When CuInSnTeSe₃ (space group P1) (+1.2% strain applied along the [010] axis) is calculated with HSE06 hybrid DFT, the atomic volume is 28.6 Å³ per atom.

We ran r²SCAN+rVV10 on the CdZnSe₂ (010) surface (space group Cm) (terminated by CdZnSe₂ over CdZnSe₂) and found that its Zn surface-atom displacement along the outward normal, referenced to the slab center is -0.55 Å and its Cd surface-atom displacement along the outward normal, referenced to the slab center is -0.44 Å.

When Pd8Te (space group I4/mmm) is calculated with DFT (PBEsol), the density of electronic states g(E) within roughly 0.2 eV on either side of the Fermi level is 1.045 states/eV per atom.

When Pt₄Cu₂InGa (space group I4/mmm) is calculated with DFT (PBEsol), the reflectivity at 589 nm is 58.87 %, the refractive index at 589 nm is 2.720, the extinction coefficient κ (λ = 589 nm) is 3.551 and the extinction coefficient κ (λ = 193 nm) is 1.940.

When RbInSe2 (space group C2/c) is calculated with r²SCAN+rVV10 shifted to the HSE06 gap, the long-wavelength index of refraction is 2.20, the ε_∞ is 4.83, the refractive index at 589 nm is 2.35, the zero-frequency electronic birefringence Δn(0) is 0.023, the refractive-index anisotropy at 589 nm is 0.058 and the direct absorption edge (α = 1 μm⁻¹) is 2.64 eV.

We ran r2SCAN meta-GGA on Zr4MnSi (space group P4/mcc) and found that its formation energy from the elements is -0.38 eV/atom.

When wurtzite CdSe (space group P6₃mc) (-0.75% strain applied along the [11-20] axis) is calculated with r2SCAN meta-GGA, the atomic volume is 28.8 Å³ per atom. When unstrained CdSe (P63mc) is measured, the volume is 28.05 Å³/atom (diffraction).

When SrZnSb₂ (space group I4/mmm) is calculated with r²SCAN+rVV10, the Sr 4d partial density of states at the Fermi level per eV per Sr atom is 0.13, the Zn 3d partial density of states at the Fermi level per eV per Zn atom is 0.001, the Sb 5s partial density of states at the Fermi level per eV per Sb atom is 0.012 and the Sb 5p partial density of states at the Fermi level per eV per Sb atom is 0.16.

We ran r²SCAN+rVV10 on K2LaNpS4 (space group P2/m) and found that its formation energy from the elements is -2.07 eV/atom.

When HfZrPdAg (space group P4mm) is calculated with r2SCAN meta-GGA, the CIE L* is 76, the color coordinate a* is 2, the CIE b* is -3 and the CIELAB chroma C* is 4.

We ran DFT-LDA on a neutral As vacancy in Mn2PAs (space group Pmn21) (32-atom cell) and found that its density of electronic states g(E) within roughly 0.4 eV on either side of the Fermi level is 0.617 states/eV per atom, its spin polarization around the Fermi energy is -32.66 %, its net spin magnetisation per cell is 27.83 μB and its highest spin magnetic moment among all atomic sites is 2.765 μB.

We ran Boltzmann equation in PET-OMat, on a structure that the potential relaxed and DFT didn't on Ca₂Mn₃O₈ (space group C2/m) (temperature: 300) (remark: without scattering by spins) and found that its direction-averaged lattice thermal conductivity at room temperature from the phonon BTE with a machine-learning interatomic potential is 13.31 W/m-K, its maximum directional lattice thermal conductivity κ_lat at room temperature (BTE with MLIP force constants) is 16.05 W/m-K, its κ_L along the lowest-κ direction at room temperature (MLIP, BTE) is 8.88 W/m-K, its anisotropy factor κ_lat(max)/κ_lat(min) at room temperature from the BTE with MLIP force constants is 1.81, its average isotopically pure lattice thermal conductivity at room temperature (BTE, machine-learning potential) is 13.41 W/m-K and its MLIP lattice thermal conductivity in the a direction at room temperature from the phonon BTE is 9.37 W/m-K.

When holes in MoZn₇ (space group Fm-3m) is calculated with r²SCAN + SOC (remark: The undoped crystal's own electrons and holes change the coefficient by 10 μV/K or more up to 10²¹ per cm³ at 300 K, up to 10²¹ at 600 K and up to 10²¹ at 900 K, and the second set's often at heavier doping and lower temperature too. Those values hang on the overlap, and on giving electrons and holes the same relaxation time. HSE06 gives these bands no gap), the thermopower at 600 K for a doping level of 1e+18 cm⁻³ is 4 μV/K, the thermopower at 600 K for a doping level of 1e+19 cm⁻³ is 4 μV/K, the thermopower at 600 K for a doping level of 1e+20 cm⁻³ is 4 μV/K and the thermopower at 600 K for a doping level of 1e+21 cm⁻³ is 4 μV/K.

We ran r2SCAN meta-GGA on Bi₄FeS₇ (space group C2/m) and found that its mean Bader charge on bismuth atoms is 1.37 e, its mean Bader charge on iron atoms is 1.13 e and its mean Bader charge on sulfur atoms is -0.95 e.

We ran r2SCAN meta-GGA on LaPdPt₂Ga₂ (space group P-3m1) and found that its reflectivity at 450 nm is 51 %, its reflectivity at 550 nm is 55 %, its reflectivity at 633 nm is 60 % and its reflectivity at 650 nm is 61 %.

When MnPd₃Cu₄ (space group Immm) is calculated with DFT (PBEsol), the total magnetic moment per atom is 0.54 μB per atom.

We ran r2SCAN meta-GGA on MgW₂Ir₃ (space group P4/mmm) and found that its formation energy from the elements is -0.34 eV/atom.

When LaSeCl (space group Pnma) is calculated with GW (G₀W₀@r²SCAN), the calculated smallest direct gap is 2.578 eV.

When Ba₂Ca₂BiPO (space group I4mm) (for T = 300 K) is calculated with r²SCAN+rVV10, the lattice thermal conductivity is 2.8 W/m-K, the isotopically pure lattice thermal conductivity is 2.8 W/m-K, the lattice contribution to the thermal conductivity with 100 nm grains is 1.8 W/m-K, the lattice thermal diffusivity α_L is 2.0 mm²/s, the isochoric heat capacity per unit volume is 1.38 MJ/(m³ K) and the heat-capacity-weighted mean anharmonic linewidth relative to frequency (%) is 2.4.

When BaMgF₄ (space group Cmc2₁) is calculated with r2SCAN meta-GGA, the average atomic volume at room temperature is 14.77 Å³ per atom, the ρ(300 K) is 4.45 g/cm3 and the static bulk modulus B_0 is 57 GPa. When it is measured, the volume is 14.44 Å³/atom (100 K, diffraction), the density is 4.539 g/cm³ (orthorhombic, 293 K, X-ray density) and the bulk modulus is 60.65 GPa (orthorhombic, 293 K, adiabatic, Hill average of measured single-crystal constants, ultrasonic pulse).

We ran rMGGAC on CuGa₂PSe₂ (space group I-4m2) (same cell size and shape as CuIn₂PSe₂) and found that its calculated smallest direct gap is 0.410 eV.

When Sn2Se3 (space group Cc) is calculated with r²SCAN+rVV10, the mean Bader charge on tin atoms is 1.07 e and the mean Bader charge on selenium atoms is -0.71 e.

We ran r2SCAN meta-GGA on amorphous Ni64Zr19Ti17 (remark: a learned potential made the glass; some cells are partly ordered; this method failed its lab check) and found that its total thermal conductivity at 600 K is 9.38 W/m-K.

When Li4RaAs2 (space group R-3m) is calculated with r2SCAN meta-GGA, the density-of-states mass of conduction electrons is 0.98 m_0, the N_C (300 K) is 2.4e+19 per cm³, the gap to the next-higher conduction band is 1.30 eV, the effective hole mass is 0.74 m_0, the density-of-states mass m_d* for holes is 1.4 m_0 and the effective valence band density of states (300 K) is 4.4e+19 per cm³.